Computed values

r2SCAN run on TiCoCu in #107 finished: E_above_hull = 100 meV per atom, E_coh = 4.61 eV atom⁻¹, DOS(E_F) = 0.66 per eV per atom, band-structure Sommerfeld coefficient γ_band = 4.65 mJ/(mol K²), density = 7.41 g/cm³
r2SCAN run on SrNiIn3 in I4mm finished: E_above_hull = 75 meV per atom, E_coh = 3.12 eV atom⁻¹, DOS(E_F) = 0.51 per eV per atom, band-structure Sommerfeld coefficient γ_band = 6.05 mJ/(mol K²), density = 6.69 g/cm³
r2SCAN run on LaAuGa3 in #119 finished: E_above_hull = 27 meV per atom, E_coh = 3.88 eV atom⁻¹, DOS(E_F) = 0.27 per eV per atom, band-structure Sommerfeld coefficient γ_band = 3.15 mJ/(mol K²), density = 8.92 g/cm³, formation energy E_f calculated with spin–orbit coupling (SOC) = -0.712 eV atom⁻¹
r2SCAN run on Cu2PS4 in #121 finished: E_above_hull = 0.0 meV per atom, E_coh = 3.61 eV atom⁻¹, DOS(E_F) = 0.69 per eV per atom, band-structure Sommerfeld coefficient γ_band = 11.34 mJ/(mol K²), density = 3.49 g/cm³
r2SCAN run on Ca2Ni2Ge in #15 finished: E_above_hull = 40 meV per atom, E_coh = 3.88 eV atom⁻¹, DOS(E_F) = 0.57 per eV per atom, band-structure Sommerfeld coefficient γ_band = 6.70 mJ/(mol K²), density = 4.76 g/cm³
r2SCAN run on Fe2Zn in #63 finished: E_above_hull = 42 meV per atom, E_coh = 3.57 eV atom⁻¹, DOS(E_F) = 0.42 per eV per atom, band-structure Sommerfeld coefficient γ_band = 2.94 mJ/(mol K²), density = 8.07 g/cm³
r2SCAN run on CrPt4Cu3 in I4/mmm finished: E_above_hull = 9 meV per atom, E_coh = 4.99 eV atom⁻¹, DOS(E_F) = 0.57 per eV per atom, band-structure Sommerfeld coefficient γ_band = 10.80 mJ/(mol K²), density = 15.51 g/cm³, formation energy E_f calculated with spin–orbit coupling (SOC) = -0.238 eV atom⁻¹
r2SCAN run on Zr5Mn4Cu in #123 finished: E_above_hull = 103 meV per atom, E_coh = 4.56 eV atom⁻¹, DOS(E_F) = 0.76 per eV per atom, band-structure Sommerfeld coefficient γ_band = 18.0 mJ/(mol K²), density = 6.57 g/cm³
r2SCAN run on ordered TiGe0.125Si0.875 in #2 finished: E_above_hull = 8 meV per atom, E_coh = 5.40 eV atom⁻¹, DOS(E_F) = 0.24 per eV per atom, band-structure Sommerfeld coefficient γ_band = 1.16 mJ/(mol K²), density = 4.55 g/cm³
r2SCAN run on Mn3Fe3Ga2 in #47 finished: E_above_hull = 35 meV per atom, E_coh = 3.78 eV atom⁻¹, DOS(E_F) = 0.40 per eV per atom, band-structure Sommerfeld coefficient γ_band = 7.60 mJ/(mol K²), density = 7.50 g/cm³
r2SCAN run on Y12Co6Sn in Im-3 finished: E_above_hull = 13 meV per atom, E_coh = 4.46 eV atom⁻¹, DOS(E_F) = 0.53 per eV per atom, band-structure Sommerfeld coefficient γ_band = 23.9 mJ/(mol K²), density = 5.55 g/cm³, formation energy E_f calculated with spin–orbit coupling (SOC) = -0.192 eV atom⁻¹
r2SCAN run on ordered Zr0.5Ti0.5As0.5P0.5 in #186 finished: E_above_hull = 13 meV per atom, E_coh = 5.51 eV atom⁻¹, DOS(E_F) = 0.32 per eV per atom, band-structure Sommerfeld coefficient γ_band = 1.50 mJ/(mol K²), density = 5.70 g/cm³
r2SCAN+rVV10 run on Y5PdSb2 in #62 finished: E_above_hull = 0.0 meV per atom, E_coh = 4.94 eV atom⁻¹, DOS(E_F) = 0.55 per eV per atom, band-structure Sommerfeld coefficient γ_band = 10.32 mJ/(mol K²), density = 6.09 g/cm³, formation energy E_f calculated with spin–orbit coupling (SOC) = -0.974 eV atom⁻¹
r2SCAN+rVV10 run on La3RhSe2 in #139 finished: E_above_hull = 50 meV per atom, E_coh = 5.71 eV atom⁻¹, DOS(E_F) = 0.67 per eV per atom, band-structure Sommerfeld coefficient γ_band = 9.54 mJ/(mol K²), density = 6.75 g/cm³
r2SCAN run on Hf3TaRu4 in #123 finished: E_above_hull = 22 meV per atom, E_coh = 7.26 eV atom⁻¹, DOS(E_F) = 0.45 per eV per atom, band-structure Sommerfeld coefficient γ_band = 8.40 mJ/(mol K²), density = 14.07 g/cm³, formation energy E_f calculated with spin–orbit coupling (SOC) = -0.744 eV atom⁻¹
r2SCAN+rVV10 run on TiTa2Se4S2 in #156 finished: E_above_hull = 95 meV per atom, E_coh = 5.34 eV atom⁻¹, DOS(E_F) = 0.40 per eV per atom, band-structure Sommerfeld coefficient γ_band = 8.46 mJ/(mol K²), density = 6.62 g/cm³, formation energy E_f calculated with spin–orbit coupling (SOC) = -1.060 eV atom⁻¹
r2SCAN run on Nd3Ni6Ga2 in #229 finished: E_above_hull = 15 meV per atom, DOS(E_F) = 0.73 per eV per atom, band-structure Sommerfeld coefficient γ_band = 19.0 mJ/(mol K²), density = 8.42 g/cm³
r2SCAN run on Ni3Zn2Ga2 in #166 finished: E_above_hull = 27 meV per atom, E_coh = 3.54 eV atom⁻¹, DOS(E_F) = 0.28 per eV per atom, band-structure Sommerfeld coefficient γ_band = 4.62 mJ/(mol K²), density = 8.26 g/cm³
r2SCAN+rVV10 run on GaZr2Te4 in #10 finished: E_above_hull = 111 meV per atom, E_coh = 4.39 eV atom⁻¹, DOS(E_F) = 0.40 per eV per atom, band-structure Sommerfeld coefficient γ_band = 6.58 mJ/(mol K²), density = 5.88 g/cm³, formation energy E_f calculated with spin–orbit coupling (SOC) = -0.807 eV atom⁻¹
r2SCAN run on HfTi3Nb in P-1 finished: E_above_hull = 81 meV per atom, E_coh = 5.30 eV atom⁻¹, DOS(E_F) = 1.16 per eV per atom, band-structure Sommerfeld coefficient γ_band = 13.70 mJ/(mol K²), density = 7.47 g/cm³, formation energy E_f calculated with spin–orbit coupling (SOC) = 0.068 eV atom⁻¹
r2SCAN run on La2IrGe3 in #25 finished: E_above_hull = 44 meV per atom, E_coh = 5.33 eV atom⁻¹, DOS(E_F) = 0.50 per eV per atom, band-structure Sommerfeld coefficient γ_band = 7.02 mJ/(mol K²), density = 8.21 g/cm³, formation energy E_f calculated with spin–orbit coupling (SOC) = -0.891 eV atom⁻¹
r2SCAN run on CeRhAl4Si2 in #123 finished: E_above_hull = 0.0 meV per atom, E_coh = 4.81 eV atom⁻¹, DOS(E_F) = 0.36 per eV per atom, band-structure Sommerfeld coefficient γ_band = 6.80 mJ/(mol K²), density = 4.74 g/cm³; vs expt.: Sommerfeld coefficient 200 mJ/(mol K²) (down to 0.1 K, from the heat capacity)
r2SCAN run on MgIrIn4 in #51 finished: E_above_hull = 28 meV per atom, E_coh = 3.30 eV atom⁻¹, DOS(E_F) = 0.30 per eV per atom, band-structure Sommerfeld coefficient γ_band = 4.26 mJ/(mol K²), density = 8.39 g/cm³, formation energy E_f calculated with spin–orbit coupling (SOC) = -0.222 eV atom⁻¹
r2SCAN+rVV10 run on SbTe3 in #123 finished: E_above_hull = 124 meV per atom, E_coh = 2.53 eV atom⁻¹, DOS(E_F) = 0.57 per eV per atom, band-structure Sommerfeld coefficient γ_band = 5.36 mJ/(mol K²), density = 6.69 g/cm³, formation energy E_f calculated with spin–orbit coupling (SOC) = 0.042 eV atom⁻¹